With r²SCAN, we obtain for dolomite-type CdMgC2O6 (R-3) a density of 4.140 g/cm³, a mean distance to the nearest neighbour of 1.468 Å, a lattice constant a of 4.787 Å, a lattice constant c of 15.57 Å and a mean distance from the Cd site to its 6 nearest neighbours of 2.318 Å. Measurements on it find a = 4.779, c = 15.688 Å (295 K, powder XRD).
Calculations on VNbSn$_{2}$B$_{4}$O$_{6}$N$_{4}$ (P312) with r²SCAN yield a density of 3.51 g/cm³, an energy above competing phases of 30 meV/atom and a cohesive energy of 6.20 eV/atom.